crystal & symmetry & case & functional & remark & Sommerfeld coefficient γ [mJ/(mol K²)] & experimental value \\
\hline
Co3Ir3Al5Ge & Cmm2 & - & PBEsol+DMFT & - & 24.46 & - \\
VAu & P4/nmm & on the lattice of TiAu & PBEsol+DMFT & - & 20.76 & - \\
Mn2C & I4/mcm & - & PBEsol+DMFT & - & 25.584 & - \\
CoPd2 & C2/m & (100) surface, 9.7-Å-thick slab & PBEsol+DMFT & - & 97.56 & - \\
NaRuO3 & R-3c & - & PBEsol+DMFT & not the ground state & 29.645 & - \\
VMo2 & C2/m & - & PBEsol+DMFT & - & 4.506 & - \\
SrFeRhAs2 & I-4m2 & - & PBEsol+DMFT & - & 8.670 & - \\
NbWPtAl3 & R3m & - & PBEsol+DMFT & - & 1.440 & - \\
MoAlB4 & P6/mmm & uniaxial strain ∥ [1-100]: -2.4% & PBEsol+DMFT & - & 5.652 & - \\
Sc2RhZn & Fm-3m & (110) surface, 4.6-Å-thick slab & PBEsol+DMFT & - & 10.828 & - \\
LaCo2P2 & P4/nmm & - & PBEsol+DMFT & - & 20.665 & LaCo2P2 (I4/mmm): Sommerfeld coefficient = 19 mJ/(mol K²) (single crystal, C/T vs T^2 plot) \\
A15 Mo3Ge & Pm-3n & - & PBEsol+DMFT & - & 5.352 & - \\
CaRuFeP2 & I-4m2 & constrained to the SrRuFeP2 lattice & PBEsol+DMFT & - & 7.550 & - \\
Cr3Si & Pm-3n & - & PBEsol+DMFT & - & 8.288 & - \\
Fe2NiPtGe8 & Immm & - & PBEsol+DMFT & - & 45.61 & - \\
HfTiIn4Al6 & I-42m & - & PBEsol+DMFT & - & 13.98 & - \\
PrRhNiGeSb & P4/nmm & constrained to the PrRhNiSnSb lattice & PBEsol+DMFT & - & 7.995 & - \\
Nb2Co7 & C2/m & - & PBEsol+DMFT & - & 60.966 & - \\
A15 Ti3Ir & Pm-3n & - & PBEsol+DMFT & - & 18.916 & Sommerfeld coefficient = 22.48 mJ/(mol K²) (from the heat capacity, on a polycrystal) \\
Ta3Rh & Pm-3n & - & PBEsol+DMFT & - & 4.260 & - \\
Ni5Co2SiGe3 & P3m1 & under +3.6% shear between [1-100] and [11-20] & PBEsol+DMFT & - & 18.35 & - \\
V2Ir3Zn & P4/mmm & - & PBEsol+DMFT & - & 16.500 & - \\
MoVTe4 & P-6m2 & - & PBEsol+DMFT & - & 19.218 & - \\
Ti2RuGe2 & P4/mbm & - & PBEsol+DMFT & - & 6.435 & - \\
LaNiGa3 & I4mm & uniaxial strain ∥ [001]: +1.5% & PBEsol+DMFT & - & 5.840 & - \\
Sn4Co2PdNi & Amm2 & - & PBEsol+DMFT & - & 16.840 & - \\
Ni5PbAs & P4/mmm & - & PBEsol+DMFT & - & 18.648 & - \\
RuPb2 & I4/mcm & at a pressure of 4.5 GPa & PBEsol+DMFT & - & 6.597 & - \\
CoPt2Al4 & R-3m & (0001) in-plane biaxial strain of -1.2% & PBEsol+DMFT & - & 2.667 & - \\
CoPt2Pd2 & I4/mmm & - & PBEsol+DMFT & - & 57.35 & - \\
TiWGe2Si2 & C2 & - & PBEsol+DMFT & - & 4.830 & - \\
corundum-type vanadium(III) oxide (V2O3) & R-3c & - & PBEsol+DMFT & - & 77.70 & - \\